Computed values

GW (G0W0 from HSE06) run on K2PtAs2 in Cmcm finished: quasiparticle renormalization factor Z at the VBM = 0.75, quasiparticle weight at the conduction band minimum = 0.78
r²SCAN run on Ba6Cu11F34 in P-1 finished: net magnetization = 0.00 μ_B/atom
GGA-PBEsol run on Ga2Al4P5As in P3m1 finished: lowest optical phonon frequency at Γ (imaginary shown as negative) = 49.82 cm⁻¹, mean high-frequency relative permittivity = 9.299, direction-averaged n(0) = 3.049, birefringence n∥ − n⊥ relative to the optic axis = -0.008
HSE run on RbYS2 in R-3m, Y self-interstitial finished: ε(2+/3+) − Ev = 2.28 eV, Ec − ε(2+/3+) = 0.99 eV, ε(+/2+) − Ev = 2.66 eV, Ec − ε(+/2+) = 0.61 eV, ε(0/+) − Ev = 3.13 eV, Ec − ε(0/+) = 0.13 eV
r²SCAN+rVV10 run on BaCa2CdCl8 in P2/m finished: ΔHf = -2.45 eV/atom
r²SCAN run on Ba2Pt3Ga5 in Ibam finished: reflectance at 450 nm = 45 %, reflectance at 550 nm = 54 %, reflectance at 633 nm = 59 %, reflectance at 650 nm = 60 %
r²SCAN run on Cu6TaVS8 in P-4m2, at T = 300 K finished: lattice thermal conductivity along the a axis within a single 100 nm grain = 2.4 W/(m K), b-axis lattice thermal conductivity of a single 100 nm grain = 2.4 W/(m K), κL ∥ c (within one 100 nm grain) = 2.6 W/(m K)
r²SCAN with HSE06 band edges run on Bi2GeO5 in Cmc2_1, Bi vacancy defect (remark: further charges may be stable) finished: zero-phonon transition energy for electron capture by the q = +1 defect = 2.43 eV, lattice relaxation energy for electron capture by the +1 charge state = 1.69 eV, average phonon energy for electron capture in charge state +1 = 76 meV, classical barrier for nonradiative electron capture in the +1 charge state = 0.08 eV
r²SCAN + spin-orbit coupling run on BaYSe2F in P4/mmm finished: Seebeck tensor component Saa at 900 K without doping = -286 μV K⁻¹, Sc (undoped, 900 K) = -366 μV K⁻¹
r²SCAN run on titania(B), (001)-oriented surface, terminated by O over O and Ti2O, from the bulk band edges finished: surface ionization potential (IP) = 7.48 eV; vs expt.: TiO2 (P42/mnm): surface ionisation energy = 7.57 eV (single crystal, (001) face, UPS work function plus XPS valence-band edge)
r²SCAN run on Ba2CuTaO6 in Fm-3m, at T = 300 K finished: upper cut-off frequency enclosing 50% of the integrated spectral thermal conductivity κ(ω) for 100 nm grains = 90 cm⁻¹, upper cut-off frequency enclosing 90% of the integrated spectral thermal conductivity κ(ω) for 100 nm grains = 331 cm⁻¹
r²SCAN + spin-orbit coupling run on CuInGeSe4 in I-4, electron carriers finished: Seebeck coefficient S at T = 300 K and doping concentration 1e+18 cm⁻³ = -266 μV K⁻¹, Seebeck coefficient S at T = 300 K and doping concentration 1e+19 cm⁻³ = -103 μV K⁻¹, Seebeck coefficient S at T = 300 K and doping concentration 1e+20 cm⁻³ = -47 μV K⁻¹